Table 1. Ionization potential of some elements
Element	IE (eV)
silver	7.58
cadmium	8.99
indium	5.79
tin	7.34
antimony	8.61
tellurium	9.01